DFT results

| Formula | Space group | Case | Functional | Remark | Result | experiment |
|---|---|---|---|---|---|---|
| CsKAuCl | R3m | - | optB88-vdW | - | calculated band gap 2.76 eV | - |
| HfPt4Al | P4/mmm | - | r2SCAN | - | ΔEf -1.10 eV atom⁻¹ | - |
| CaSn4Te5 | I4/mmm | p-type carriers | HSE06 + spin-orbit coupling | - | (PF/τ)_max (300 K, abs(S) ≥ 100 μV/K) 5.5 ×10¹⁰ W/(m K² s); (PF/τ)_max (600 K, abs(S) ≥ 100 μV/K) 43 ×10¹⁰ W/(m K² s) | - |
| ordered ScSb0.8As0.2 | I4/mmm | - | r2SCAN | - | C11 127 GPa; C12 63.9 GPa; C13 27.2 GPa; C33 166 GPa; C44 31.3 GPa; C66 69.4 GPa | - |
| Sr2ZrPbO6 | P21/c | - | r2SCAN | - | ε(0) 24.3 | - |
| La6Bi5Te | C2/m | - | r2SCAN+rVV10 | - | electronic DOS at the Fermi energy 0.24 per eV per atom | - |
| ZrPdAgZn | F-43m | - | r2SCAN | - | unscreened Drude plasma energy 4.54 eV; lowest-energy plasmon 12.34 eV; solar absorptivity of the opaque material 43 %; VLT (10 nm film) 35 %; average interband ε₂ between 800 and 2500 nm 34 | - |
| KCr(CO3)(PO4) | P21 | - | r2SCAN+U | - | P 3p orbital occupancy per atom 1.0; occupied P 3p band center relative to the valence band maximum -5.68 eV; O 2p orbital occupancy per atom 4.9; occupied O 2p band center relative to the valence band maximum -3.25 eV | - |
| Tl(0001) on SiC(110) (zinc blende structure) | - | - | r2SCAN+rVV10 with HSE06 band edges | - | n-type Schottky barrier 0.57 eV | - |
| CuZn(110)/yttrium orthosilicate (001) interface | - | - | r2SCAN+rVV10 | this method failed a lab check: a work of adhesion's change between two substrates | interfacial work of separation 1.30 J/m^2; adhesion work (no more than twice the surface energy of the metal) 1.30 J/m^2; Young contact angle θY 101 ° | - |
| ScTe | P63/mmc | - | r2SCAN | - | ΔEf -1.32 eV atom⁻¹ | - |
| Cd2SeI2 | I-4m2 | - | r2SCAN+D4 | - | net spin moment 0.00 Bohr magnetons per atom | - |
| 1T-SnSe2 | P-3m1 | - | rVV10 | - | mean atomic volume 27.0 Å^3/atom | volume = 25.74 Å³/atom (diffraction) |
| Mn2SnCl6 | P-31m | - | r2SCAN+U+rVV10 | - | principal component of the electric field gradient at the chlorine site -8.41 ×10²¹ V/m²; Cl-site field-gradient asymmetry parameter 0.61; magnitude of e²qQ/h at the Cl site 16.6 MHz; frequency of the uppermost Cl NQR line 8.80 MHz | - |
| CaUO2(SeO3)2 | P-1 | - | r2SCAN | - | C24 6.7 GPa; C25 2.7 GPa; C26 -15.8 GPa; C34 1.5 GPa; C35 18.7 GPa; C36 6.9 GPa | - |
| AlPO4 | P21 | - | r2SCAN | - | main Raman peak position 260 cm^-1; integrated intensity of the strongest Raman line as a percentage of the total 28; Raman efficiency dS/dΩ of the most intense line 16 ×10⁻⁹ per cm per sr; combined scattering efficiency of all Raman-active modes 57 ×10⁻⁹ per cm per sr; average electronic permittivity εel 2.10 | AlPO4 (P3221): electronic permittivity = 2.32 (in the basal plane, optical value quoted from Weber's handbook) |
| SrYAl4 | F-43m | (110)-plane biaxial strain: +1% | PBEsol | - | electronic density of states near the Fermi level (within about 0.2 eV) 0.577 states/eV per atom; strain energy 1.892 meV/atom; ⟨σ∥⟩ (tension positive) 1.394 GPa | - |
| TiTaFe4 | F-43m | - | r2SCAN | - | bandgap calculated with spin–orbit coupling (SOC) 0.00 eV | - |
| EuZnH4 | Pnma | - | r2SCAN | - | site-projected magnetic moment of Eu 6.65 Bohr magnetons | - |
| Ti5Mo | P-1 | - | SevenNet-l3i5 (machine-learned potential) | - | lowest zone-center optical phonon frequency (negative if imaginary) 66.61 cm^-1 | - |
| CaLaAg3 | Cmcm | - | r2SCAN | - | principal component of the electric field gradient at the calcium site 0.22 ×10²¹ V/m²; Ca-site field-gradient asymmetry parameter 0.15; magnitude of e²qQ/h at the Ca site 0.219 MHz; frequency of the uppermost Ca NQR line 0.047 MHz; principal component of the electric field gradient at the lanthanum site 3.73 ×10²¹ V/m²; La-site field-gradient asymmetry parameter 0.12 | - |
| stannite Cu2CdSnTe4 | - | - | r2SCAN+rVV10 | - | centroid of the phonon DOS 115 cm^-1; TD derived from the average phonon frequency 221 K; widest phononic band gap 0 cm^-1; zero-point vibrational energy 21.5 meV/atom; gravimetric heat capacity at constant volume (298 K) 0.223 J/(g K) | - |
| Au3Cu2 | R-3m | on the lattice of Pd3Cu2 | r2SCAN | - | electronic density of states near the Fermi level (within about 0.2 eV) 0.268 states/eV per atom; Voigt–Reuss–Hill shear modulus 55.49 GPa; E_VRH 156.3 GPa; c11 410.3 GPa; c12 258.4 GPa; c13 213.9 GPa | - |
| Li2Cu2UTe4 | C2/m | - | r2SCAN+rVV10 | - | mean atomic volume 25.3 Å^3/atom | - |
| RbLiMgBr4 | P21/m | - | HSE06 | - | calculated band gap 5.12 eV | - |
| GaAs | - | Se-O pair (Se_As–O_As) | HSE06 | the host may rearrange around O_As–Se_As(0); shallow levels aren't counted | lowest stable charge state 0 e | - |
| ordered Y2In0.5Al0.5 | P-6m2 | using the Sc4InAl cell parameters | TM | - | electronic density of states near the Fermi level (within about 0.2 eV) 1.296 states/eV per atom | - |
| NpSi2 | I41/amd | - | r2SCAN | - | reflectance at 450 nm 52 %; reflectance at 550 nm 53 %; reflectance at 633 nm 57 %; reflectance at 650 nm 57 % | - |
| C12H28B10Si2 | C2/m | - | r2SCAN+rVV10 | - | hull distance 144 meV/atom; cohesive energy 4.52 eV atom⁻¹; crystal density 1.09 g/cc | - |
| 2D heterostructure bismuth oxychloride/MoSSe | - | - | r2SCAN+rVV10 | - | interlayer binding energy per unit area 13.9 meV/Å^2; interlayer separation 3.43 Å; interface dipole barrier -0.101 eV | - |
| MgSc2S4 | Fd-3m | - | r2SCAN | - | ε(0) 13.9 | - |
| Ta2B | I4/mcm | - | r2SCAN | - | 400–700 nm absorption cross section per volume of a sphere in water in the small-particle limit 11 μm²/μm³; 700–1350 nm absorption cross section per volume of a sphere in water in the small-particle limit 4.5 μm²/μm³ | - |